Computed values

Within EAM (force field), TiPt7 (I4/mmm) (+1% biaxial strain in the (001) plane) is found to have a volume of 15.3 Å³ per atom.
Within r2SCAN, Mo₂As₃P (Cm) is found to have a volume of 16.3 Å³ per atom.
SnCa₃I₂ (Immm) was studied in r2SCAN+rVV10, where its volume equals 34.6 Å³ per atom.
Cd₅S₄Se (R3m) (under biaxial strain of -1% in the (0001) plane) was studied in PET-OMAD-S (machine-learned potential), where its volume equals 25.1 Å³ per atom.
Mg₂Ga₂C₅N₁₀ (C2/c) was studied in r2SCANh, where its volume equals 11.1 Å³ per atom.
Sn₂CuAu₂Co (Immm) (under uniaxial strain of +1.5% in the [100] direction) was studied in HSE06 (remark: not the ground state; doubtful), where its volume equals 18.5 Å³ per atom.
Ba2GeF8 (C2/m) was studied in r2SCAN, where its volume equals 15.3 Å³ per atom.
Ca₃SiO (Imma) (under uniaxial strain of -2% in the [100] direction) was studied in LDA, where its volume equals 19.3 Å³ per atom. Experiment gives unstrained Ca3SiO (Pnma) a volume of 20.98 Å³/atom (diffraction).
Within PBEsol, Sc₂Te (I4/mmm) (under biaxial strain of +3% in the (001) plane) is found to have a volume of 22.7 Å³ per atom.
Within r2SCAN, HgNa₂SiO₄ (I4̄2m) is found to have a volume of 13.8 Å³ per atom.
Ga₂Mg₂Sb₂TeSe (Pm) was studied in r2SCAN+rVV10, where its volume equals 29.2 Å³ per atom.
Within r2SCAN, MoY₂N₃ (C2/m) is found to have a volume of 13.5 Å³ per atom.
Within r2SCAN, Tm (Fm3̄m) is found to have a volume of 30.1 Å³ per atom. In the lab, Tm (P63/mmc) shows a volume of 30.27 Å³/atom (diffraction).
Within r2SCAN, NiBaC (P3̄m1) is found to have a volume of 20.1 Å³ per atom.
CH₇N₇O₄ (Pc) was studied in MACE-MPA-0+D3(BJ) (machine-learned potential) (remark: doubtful: it relaxed to a cell whose proportions differ from the given one's by over 8%), where its volume equals 9.6 Å³ per atom. In experiments on it, the volume is 9.59 Å³/atom (293 K, diffraction).
RhAsO₄ (Cmmm) was studied in LDA, where its volume equals 9.8 Å³ per atom.
Within PBEsol, CeRhCoSnSi (Imm2) is found to have a volume of 17.8 Å³ per atom.
Within PBEsol, Cu5CoAl4 (P4/mmm) is found to have a volume of 12.5 Å³ per atom.
Within MACE-MPA-0 (machine-learned potential), MoTa (C2/m) is found to have a volume of 16.8 Å³ per atom.
LaMgAl3 (I-4m2) was studied in r2SCAN, where its volume equals 22.4 Å³ per atom.
Within rVV10, C₁₈H₁₄O₂S₂ (P1̄) (at 1 GPa) is found to have a volume of 9.6 Å³ per atom. Experiment gives C18H14O2S2 (P-1) at ambient pressure a volume of 10.94 Å³/atom (293 K, diffraction).
Within PET-OMat-S (machine-learned potential), Ga₂Cu₄LaCa₂ (C2/m) is found to have a volume of 20.5 Å³ per atom.
Within r2SCAN, IrY₃O₆ (R3̄) is found to have a volume of 13.5 Å³ per atom.
HgPb₂SSe₂ (Imm2) was studied in LDA, where its volume equals 24.6 Å³ per atom.